{"compound": "bcc Nb", "system": "-2% strain applied along the [110] axis", "measured": "unstrained Nb (bc cubic, Im-3m): density = 8.57 g/cm³ (293 K)", "method": "r2SCAN", "calculated density [g/cm3]": 8.587, "mean nearest-neighbour distance [Å]": 2.825, "minimum first-shell distance around Nb [Å]": 2.825, "maximum first-shell Nb–neighbour separation r_max [Å]": 2.892, "mean ε_trans [%]": 0.932}
{"compound": "cubic HgTe", "space_group": "F-43m", "measured": "volume = 34.01 Å³/atom (diffraction)", "method": "r2SCAN", "atomic volume [Å3/atom]": 36}
{"compound": "ordered Cd₀.₅Zn₀.₅Br₂", "space_group": "C2/m", "system": "two-dimensional crystal, N = 2 layers", "method": "PBE+D3(BJ)", "cleavage energy Ecl [J/m2]": 0.2}
{"compound": "RbV(CO₃)₂", "space_group": "R-3m", "method": "r2SCAN+rVV10", "atomic volume [Å3/atom]": 12}
{"compound": "YPtSb", "space_group": "F-43m", "measured": "volume = 23.05 Å³/atom (diffraction)", "method": "PBEsol", "atomic volume [Å3/atom]": 23}
{"compound": "Ir₃Pt₂B₃", "space_group": "R3m", "method": "LDA", "calculated density [g/cm3]": 18.02, "total density of states (TDOS) at EF [per eV per atom]": 0.48}
{"compound": "SmPdP", "space_group": "P63/mmc", "method": "r2SCAN", "remark": "4f moments left out", "net magnetization [μB/atom]": 0.0}
{"compound": "NV⁻ in 3C-SiC with cap Ge and back C at (−2, −2, +1.6)% strain", "method": "r2SCAN with broken-symmetry determinants", "singlet–triplet gap (ES − ET) [eV]": 0.13}
{"compound": "GdSeI", "space_group": "Pmmn", "method": "r2SCAN+rVV10", "exfoliation energy [meV Å⁻²]": 12.1}
{"compound": "MgSnZn2O4", "space_group": "P-42m", "system": "-1.6% uniaxial strain along [001]", "method": "mBJ", "remark": "doubtful", "hole effective mass (harmonic mean over directions) [mₑ]": 1.974}
{"compound": "ScYN₂", "space_group": "R3m", "method": "PBEsol", "frequency of the lowest Γ-point optical mode (negative values denote imaginary frequencies) [1/cm]": 111.8, "⟨ε∞⟩": 6.805, "directionally averaged long-wavelength refractive index": 2.609, "birefringence n∥ − n⊥ relative to the optic axis": -0.023}
{"compound": "RbPbSb", "space_group": "Imm2", "method": "r2SCAN+rVV10", "net magnetization [μB/atom]": 0.0}
{"compound": "Ni₂PtH₅", "space_group": "I-4m2", "method": "r2SCAN", "net magnetization [μB/atom]": 0.0}
{"compound": "Th₂Ti₂Sb₂O₃", "space_group": "I4/mmm", "method": "r2SCAN", "calculated density [g/cm3]": 8.59, "energy relative to competing phases [meV atom⁻¹]": 93, "cohesive energy Ec [eV per atom]": 6.23, "total density of states (TDOS) at EF [per eV per atom]": 0.56}
{"compound": "MnTl₂Bi₂", "space_group": "Ibam", "method": "r2SCAN", "atomic volume [Å3/atom]": 30}
{"compound": "CsFe2Cl7", "space_group": "I4/mmm", "method": "r2SCAN+U+rVV10", "maximum local magnetic moment [μ_B]": 3.85, "magnetization [T]": 0.00, "energy advantage of parallel spin alignment over the best alternative arrangement [meV per magnetic atom]": -140.7}